First-principles data

crystal; space group; case; functional; remark; result; experiment
Mg2CrF6; P42/mnm; -; r2SCAN + SOC; -; orbital moment μL of Cr for spins parallel to the c axis -0.026 μB; -
Nd2CuScS5; Cmc21; -; r2SCAN shifted to the HSE06 gap; 4f levels left out; "calculated excess of the optical onset over the energy gap 0.50 eV; direct absorption onset at α = 10 μm⁻¹ 1.63 eV; direct contribution to the absorption coefficient at 589 nm 8.4 per μm; maximum theoretical PV efficiency for a 0.5-micrometer-thick absorber (direct absorption only) 21.7 %"; -
MoP2; P-6m2; -; TM; -; atomic volume 16.0 Å3/atom; -
VInCa₂O₆; P2₁/c; -; DFT (r2SCAN); -; average LO phonon energy 75 meV; -
KSn2Cl5; I4/mcm; -; r2SCAN+rVV10; -; "energy above the hull (EAH) 0.0 meV/atom; E_coh 3.32 eV per atom; ρ_calc 3.50 g/cm^3; SOC-corrected formation energy -1.507 eV per atom"; -
MnY₃Li₄Se₈; R3̄m; -; DFT (r2SCAN); -; net spin moment 0.25 Bohr magnetons per atom; -
MoDyO₄Br; P1̄; -; Boltzmann equation in r2SCAN; -; "coherence fraction κC/(κP + κC) at room temperature from r2SCAN BTE calculations 35.89 %; κL,max/κL,min at room temperature (r2SCAN, BTE) 1.47; r2SCAN BTE phonon thermal conductivity κph in the direction of poorest heat conduction at room temperature 0.78 W m⁻¹ K⁻¹; mode-averaged phonon linewidth normalized by frequency at room temperature with the r2SCAN meta-GGA 4.6 %; mean phonon thermal conductivity at room temperature calculated with the r2SCAN functional 0.934 W m⁻¹ K⁻¹"; -
stibnite (antimony trisulfide); -; at T = 300 K; r2SCAN+rVV10; -; "lattice thermal conductivity along the a axis 0.57 W m⁻¹ K⁻¹; κ_lat (b axis) 2.6 W m⁻¹ K⁻¹; lattice part of the thermal conductivity along c 0.87 W m⁻¹ K⁻¹"; thermal conductivity 1.3 W/(m K) (300 K)